Computed values

## Si2CN4 (#41)
r²SCAN results
average electron effective mass: 1.10 m0

## TlYTe2 (#166)
GGA-PBEsol results
lowest zone-center optical phonon frequency (negative if imaginary): 46.87 cm-1
directionally averaged lattice thermal conductivity κ_L at 300 K: 1.269 W m⁻¹ K⁻¹
phonon thermal conductivity κ_ph in the plane normal to c at 300 K: 1.282 W m⁻¹ K⁻¹
κ_L along the c axis at 300 K: 1.244 W m⁻¹ K⁻¹
average lattice thermal conductivity of the isotopically pure crystal at 300 K: 1.271 W m⁻¹ K⁻¹

## GeSi2O6 (#21), +1.6% biaxial strain in the (010) plane, other dimensions held
PBEsol+D3(BJ) results
theoretical bandgap: 4.0 eV

## TaOF3 (#63)
GGA-PBE results
E_form: -3.2 eV/atom

## CdI2-type GeI2
r2SCAN+rVV10 results
E_form: -0.3 eV/atom
experiment: formation enthalpy = -77.83 kJ/mol (powder, 298 K, solution calorimetry)

## AlB2-type ScB2, +1.5% shear strain between [11-20] and [1-100]
WC results
DOS near E_F (about ±0.2 eV): 0.307 states/eV per atom
⟨v_F⟩: 6.027 10⁵ m/s

## Mn2CaN2 (#71), start: r²SCAN
spin-polarised G0W0@r2SCAN (with PBE+U's spin-orbit coupling added) results
r2SCAN+G0W0 band gap with SOC: 0.62 eV
conduction band edge spin splitting (r2SCAN+G0W0 with SOC): 0.00 eV
energy of the lowest unoccupied d level above the conduction band minimum (G0W0 on r2SCAN, with SOC): 0.00 eV

## Al4MnKRbO9 (#8)
r2SCAN+U results
average volume per atom: 12 A^3/atom

## Ga8Se5S3 (#8), 2D form, 2 layers
PBE+D3(BJ) results
cleavage energy E_cl: 0.3 J m⁻²

## TiCu2Al (Fm-3m), at 8 GPa
LDA results
DOS near E_F (about ±0.2 eV): 0.402 states/eV per atom
⟨v_F⟩: 5.103 10⁵ m/s

## InCuAg (#216)
GGA-PBEsol results
average volume per atom: 19 A^3/atom

## MnCo3S8 (#148)
r²SCAN results
average volume per atom: 15 A^3/atom

## Al2Ag3La (#191)
r²SCAN results
E_form: -0.3 eV/atom

## half-Heusler RhZrSb
r2SCAN+rVV10 results
average volume per atom: 21 A^3/atom

## CsCl-type CuSc
r²SCAN results
DOS near E_F (about ±0.4 eV): 0.710 states/eV per atom

## FeLiSe2 (#160)
r2SCAN+rVV10 results
largest atom-resolved magnetic moment: 3.49 Bohr magnetons
magnetization: 0.00 T
FM stabilisation energy against the most favourable competing order: -252 meV per magnetic atom

## Ga2CaBr5Cl (#1)
r2SCAN+rVV10 results
calculated density: 3.62 g/cm3
energy relative to the most stable decomposition products: 25 meV per atom
cohesive energy per atom: 3.28 eV/atom

## NiCsF3 (#221)
r2SCAN+U results
theoretical direct gap E_g^dir: 4.89 eV

## Tl2TeCl6 (P21/c)
GGA-PBE results
magnetic moment: 0.0 μB/atom

## WTa2Y2Si4 (#14), no spin
GGA-PBE results
calculated density: 8.81 g/cm3
cohesive energy per atom: 6.40 eV/atom
total density of states (TDOS) at E_F: 0.19 per eV per atom

## ThPdSn (F-43m), on the lattice of ThNiSn
r²SCAN results
lowest zone-center optical phonon frequency (negative if imaginary): 156.7 cm-1

## Fe4MnS7 (#5)
r²SCAN results
calculated density: 3.28 g/cm3
energy relative to the most stable decomposition products: 54 meV per atom
cohesive energy per atom: 4.13 eV/atom

## antifluorite Rb2S (#225), +2.25% uniaxial strain along [001]
GGA-PBE results
average electron effective mass: 0.34 m0

## Tl5TmLi2 (#123)
PBEsol, at 300 K with vibrations results
V(300 K) from PBEsol including phonons: 23.38 A^3/atom

## Os2ScB3 (#63)
r²SCAN results
magnetic moment: 0.0 μB/atom

## zinc-blende BeS (F-43m)
GGA-PBEsol results
directional harmonic mean hole mass ⟨1/m_h*⟩⁻¹: 0.452 m0

## Si: silicon with 1 N and 1 H added, and 3 Si removed, in charge state −2, structure 40558a
PBEsol results
energy difference ΔE with respect to the starting configuration: -1.58 eV

## Al3Ag3Os2 (#123)
r²SCAN results
average volume per atom: 15 A^3/atom

## SnPbHf6 (#200)
r²SCAN results
absolute DOS spin polarization at E_F: 5 %

## SnBa (#63)
GGA-PBEsol results
remark: doubtful
electrical resistivity at 300 K: 67 μΩ·cm

## SnBaNa2S4 (#121)
r²SCAN results
maximum thickness-mode coupling k_t² for longitudinal bulk acoustic waves: 2.2 %
piezoelectric coefficient e_33 along the direction of its maximum: 0.31 C/m²

## CdZr5P4 (#164)
r²SCAN results
theoretical bandgap: 0.0 eV